Within DFT-r2SCAN, cubic antiperovskite GaNNi₃ is found to have a net spin moment of 0.0 μ_B/atom.
B₃HNiW₃ (Cmcm) was studied in DFT-r2SCAN, where its density ρ equals 14.29 g/cm3, its decomposition energy (negative if stable) equals 200 meV atom⁻¹, its cohesion energy equals 6.37 eV per atom and its total density of states (TDOS) at E_F equals 0.38 per eV per atom.
A sheet of SnGe3Se4 (P21/m) (2 layers) was studied in rev-vdW-DF2, where its energy of cleavage equals 0.4 J/m².
Al₄CaCu₃O₁₂ (Im-3) was studied in DFT-r2SCAN, where its maximum on-site magnetic moment equals 0.08 μ_B, its net magnetization equals 0.06 T, its magnitude of the spin polarization at the Fermi level equals 83 % and its energy advantage of parallel spin alignment over the best alternative arrangement equals 5 meV per magnetic atom.
Within DFT-PBEsol, Ba₂N (dibarium nitride) (R-3m) (remark: without LO-TO splitting) is found to have an ω_max(Γ) of 320 cm-1.
Within DFT-r2SCAN, EuSn (Cmcm) is found to have a maximum on-site magnetic moment of 6.90 μ_B, a net magnetization of 1.29 T, a magnitude of the spin polarization at the Fermi level of 80 % and an energy advantage of parallel spin alignment over the best alternative arrangement of 20 meV per magnetic atom.
Within r²SCAN+rVV10, Cu3Se2S (Cmcm) is found to have a cell volume per atom of 18 Å³ per atom.
Ga₂LaZn₂ (I4/mmm) was studied in DFT-r2SCAN, where its lowest principal value of ρ_e-ph at 300 K from the r2SCAN functional equals 13.12 μΩ·cm, its ρ_max/ρ_min over crystal directions in r2SCAN equals 1.17, its electron-phonon resistivity at 77 K in the Ziman approximation equals 2.52 μΩ·cm, its temperature coefficient of the phonon-limited resistivity at 300 K in r2SCAN equals 0.353 % per K, its r2SCAN Drude scattering time τ at 300 K equals 13.3 fs and its r2SCAN plasma frequency equals 5.16 eV.
Within r²SCAN, at 300 K with vibrations, BrLa₃Te₄ (Pnma) is found to have a mean atomic volume at T = 300 K (r²SCAN, lattice vibrations included) of 34.95 Å³ per atom.
Within PET-OMAD-S (machine-learned potential), B₆Nb₂Ta (R-3m) is found to have a ΔE_f of -0.8 eV per atom.
Within DFT-r2SCAN, GeRuY (P-62m) is found to have a ΔE_f of -0.7 eV per atom.
Within DFT (HSE06), MnO (manganese(II) oxide) (P6₃/mmc) (start: HSE06) is found to have a HSE06 starting-point band gap for G0W0 of 2.09 eV.
N₅Nb₂Ti₃ (R-3m) was studied in MACE-MPA-0 (machine-learned potential), where its minimum optical phonon frequency ω_min at the Γ point (imaginary modes negative) equals 100.0 cm-1.
GdNiIr4 (P-6m2) was studied in DFT-r2SCAN, where its maximum on-site magnetic moment equals 7.03 μ_B, its net magnetization equals 0.81 T, its magnitude of the spin polarization at the Fermi level equals 3 % and its energy advantage of parallel spin alignment over the best alternative arrangement equals 2 meV per magnetic atom.
Within DFT-r2SCAN, KAu4In6 (P-6m2) is found to have a computed band gap of 0.0 eV.
BH₂NaO₁₂S₃ (P1) was studied in DFT-HSE06, where its computed direct band gap equals 8.47 eV.
Within DFT (LDA), ordered Ga₀.₅In₀.₅P (P3m1) is found to have a cell volume per atom of 22 Å³ per atom.
HfSe₄Sn (C2/m) was studied in HSE06@PBE, where its computed band gap equals 1.0 eV.
Within r²SCAN+rVV10, La₂PdSb₂ (P-4m2) is found to have a density ρ of 7.00 g/cm3, a cohesion energy of 5.02 eV per atom and a total density of states (TDOS) at E_F of 0.124 per eV per atom.
MgGeN₂ (magnesium germanium nitride) (P3m1) (+1.5% equibiaxial strain in (0001), other strain components zero) was studied in DFT-PBEsol, where its mean nearest-neighbour (NN) spacing equals 1.890 angstrom, its shortest Mg–neighbor distance in the first coordination shell equals 2.007 angstrom and its maximum distance from Mg to its first-shell neighbors equals 2.169 angstrom.
AlB₄Tc₃W (Imm2) was studied in DFT-r2SCAN, where its ΔE_f equals -0.4 eV per atom.
CCl₂O₂ (R-3m) was studied in r²SCAN+D4, where its density ρ equals 1.87 g/cm3 and its decomposition energy (negative if stable) equals 23 meV atom⁻¹.
HfSeTa (P4/nmm) was studied in r²SCAN+rVV10, where its ΔE_f equals -0.9 eV per atom.
KO₂Sc (R-3m) was studied in DFT (LDA), where its cell volume per atom equals 13 Å³ per atom.
Within DFT-r2SCAN, Li2RuRh3Ga2 (Pn-3m) is found to have a density ρ of 9.10 g/cm3, a cohesion energy of 4.32 eV per atom and a total density of states (TDOS) at E_F of 0.74 per eV per atom.
Within rev-vdW-DF2, ThSiTe (I4/mmm) is found to have a net spin moment of 0.0 μ_B/atom.
Within VASP (PBEsol with hybrid band edges), GeO₂ grown in a hydrogen ambient (10^0 bar, 1300 °C, anion share 0.9) with Ga at a doping level of 10^18 cm⁻³ and given a post-growth anneal at 1300 °C (remark: hydrogen from H2 or its compound with the anion, whichever gives it the lower chemical potential) is found to have an acceptor ionisation energy of 0.178 eV.
Within DFT-r2SCAN, c-boron nitride is found to have a cell volume per atom of 6 Å³ per atom. When it is measured, the volume is 5.91 Å³/atom (diffraction).
Within DFT-PBEsol, zinc-blende beryllium selenide (F-43m) is found to have a K_0 of 80 GPa. In the lab, it shows a bulk modulus of 92.2 GPa (zinc blende (B3), powder, 300 K).
Within LAK, L12 Pd₃Ti (Pm-3m) (at the lattice parameters of TiZn₃) (remark: doubtful) is found to have an electronic density of states near the Fermi level (within about 0.2 eV) of 0.344 states/eV per atom.
Within VASP (tuned hybrid, single points), a hole in corundum Al2O3 at strains of −3% and 0% is found to have a polaron stabilisation energy of 0.571 eV, an activation energy for hopping of 0.292 eV and an optical trap depth E_opt of 2.48 eV.
F₃GaK (R-3m) was studied in r²SCAN+rVV10, where its density ρ equals 3.45 g/cm3, its decomposition energy (negative if stable) equals 134 meV atom⁻¹ and its cohesion energy equals 4.05 eV per atom.